DFT results

crystal; space group; case; functional; remark; result; observed
K2GdF5; Pnma; -; DFT-HSE06; -; calculated minimum direct energy gap 9.02 eV; -
Y2WMoGe2C; Cm; -1.5% [001] uniaxial strain; PET-OMAD-S (machine-learned potential); -; "strain energy 1.345 meV per atom; uniaxial stress (+ tensile, − compressive) -1.675 GPa"; -
CaAu7In2Si2; C2/m; -; DFT-r2SCAN; -; "EFG Vzz (Ca) -0.96 ×10²¹ V/m²; η of the EFG at Ca 0.11; unsigned quadrupole coupling constant (QCC) of Ca 0.943 MHz; highest-frequency Ca NQR line 0.202 MHz; EFG Vzz (In) -17.6 ×10²¹ V/m²; η of the EFG at In 0.16"; -
FeH2C8O8F12; P-1; -; r2SCAN+U+rVV10; -; electron effective mass along a direction 7° from [100] 20 m0; -
LiSiNO; Pmmn; same cell size and shape as LiTiNO; DFT-r2SCAN; -; "average nearest-neighbor distance 1.958 Å; avg. NN distance at the Si site (6 neighbors) 1.965 Å"; -
W2BeB; Amm2; -; DFT-r2SCAN; -; "⟨q_Bader⟩(W) 0.17 e; ⟨q_Bader⟩(Be) 1.42 e; ⟨q_Bader⟩(B) -1.76 e"; -
Sc4CoCu2Zn; R-3m; -; DFT-r2SCAN; -; "⟨q_Bader⟩(Sc) 1.47 e; ⟨q_Bader⟩(Co) -1.64 e; ⟨q_Bader⟩(Cu) -1.46 e; ⟨q_Bader⟩(Zn) -1.30 e"; -
Ag3BiTe3; R-3; -; r2SCAN+rVV10; -; constant-volume specific heat capacity at 298 K 0.188 kJ/(kg K); -
YInSe2; R3m; -; r2SCAN+rVV10; -; incompressibility 41 GPa; -
IrPt2Al2; P-3m1; pressurized to 5 GPa; PET-OMAD-S (machine-learned potential); -; volume 15 Å^3/atom; -
BaMg2Sb2; I4/mmm; -; r2SCAN+rVV10; -; calculated bandgap 0.7 eV; -
CdO; P3m1; n-type conduction; r2SCAN + SOC; The undoped crystal's own electrons and holes change the coefficient by 10 μV/K or more up to 10¹⁸ per cm³ at 300 K, up to 10¹⁸ at 600 K and up to 10¹⁹ at 900 K, and the second set's often at heavier doping and lower temperature too. Those values hang on the gap, and on giving electrons and holes the same relaxation time. r2SCAN usually makes a gap too narrow; "thermoelectric power (TEP) at 600 K with doping of 1e+18 per cubic centimetre -116 uV/K; thermoelectric power (TEP) at 600 K with doping of 1e+19 per cubic centimetre -104 uV/K"; -
C40 CrSi2; P6222; -3.6% uniaxial strain along [0001]; DFT (LDA); -; calculated lowest direct bandgap 0.420 eV; unstrained CrSi2 (P6222): smallest direct gap 0.67 eV (optical absorption)
TaAlRu4; F-43m; -; DFT-r2SCAN; -; lowest zone-centre optic mode frequency (negative when imaginary) -99.20 1/cm; -
6H-SiC(0001)/NbO interface; -; -; DFT-r2SCAN; -; energy per unit interface area -0.69 J/m2; -
InGa2Te3; C2/m; oxygen on the tellurium site, 4i Wyckoff site with reduced coordinates (0.47, 0, 0.68); r2SCAN+rVV10 with HSE06 band edges; further charges may be stable; "(2-/0) transition level above the valence band 1.40 eV; (2-/0) transition level below the conduction band 0.22 eV"; -
IrSi3As2; P1; calculated at 300 K; DFT-r2SCAN; -; "lattice contribution to the thermal conductivity parallel to a 17 W/(m·K); b-axis lattice thermal conductivity 20 W/(m·K); κph ∥ c 15 W/(m·K)"; -
La4Au3Zn; Pmm2; -; DFT-r2SCAN; metallic, and in good metals electrons carry most of the heat; "Pugh's ratio B/G 4.19; speed of sound (longitudinal) 3.01 km/s; shear-wave speed cs 1.28 km/s; average elastic wave velocity vm 1.45 km/s; Debye temperature TD 142 K; κ_min 0.34 W/(m·K)"; -
Hf2NbAl; P4/mmm; -; DFT-r2SCAN; -; formation energy per atom -0.2 eV per atom; -
Ca2Bi2Se5; P-3m1; -; HSE06 + SOC; -; "ni at 600 K 2.2e+16 cm⁻³; ni at 900 K 4.9e+17 cm⁻³"; -
ordered Ge1.5Si1.5C; Pmm2; pressurized to 3 GPa; DFT-r2SCAN; -; lowest zone-centre optic mode frequency (negative when imaginary) 93.30 1/cm; -
FeRh3Ga2; P-3m1; -; DFT-r2SCAN; -; "⟨q_Bader⟩(Fe) 0.75 e; ⟨q_Bader⟩(Rh) -0.66 e; ⟨q_Bader⟩(Ga) 0.62 e"; -
CsCoC4O4; I-4; -; DFT-r2SCAN; -; "∂Eg/∂p -71.6 meV/GPa; calculated band-gap deformation potential dE_g/d ln V 0.82 eV; calculated direct-gap volume deformation potential aV 0.54 eV; bulk modulus 11.4 GPa"; -
Mn3CoNi2; R32; -; DFT-r2SCAN; -; "shear modulus G 61 GPa; Young's modulus E 160 GPa"; -
Ca2La2MgTi3O12; P1; -; DFT-r2SCAN; -; "max. EO coefficient rij 53.8 pm/V; maximum electro-optic figure of merit n³r 616 pm/V; maximum electro-optic figure of merit n³r/ε (ε along the field) 5.75 pm/V"; -
NaLi2P; R3m; -; PET-OMat-S (machine-learned potential); -; volume 20 Å^3/atom; -
C10H6N4O4; P2_1/c; -; r2SCAN+rVV10; -; "distance to the convex hull 499 meV per atom; atomization energy per atom 5.10 eV per atom; crystal density 1.68 g/cm3"; -
CdSbO3; R3; -; G0W0+BSE; -; "binding energy E_bind of the lowest momentum-direct exciton 0.453 eV; EX (lowest bright state) 2.494 eV"; -
Sn(AsO4)(OH); P-1; -; DFT-r2SCAN; -; calculated smallest same-k valence-to-conduction gap with SOC 3.35 eV; -
Y12Mn5C15; P-62m; -; DFT-r2SCAN; -; calculated bandgap 0.0 eV; -
Ce2BiN; P4/nmm; -; r2SCAN+rVV10; -; volume 26 Å^3/atom; -
kagome FeSn; P6/mmm; double counting: fixed, kelvin: 600; r2SCAN+DMFT at 600 K with a fixed double counting, paramagnetic; -; "DMFT gap in the paramagnetic phase 0.0 eV; maximum persistent local moment μ_loc (one Cartesian component, paramagnetic DMFT) 1.53 Bohr magnetons"; FeSn (P6/mmm): band gap 0 eV (metallic, no gap)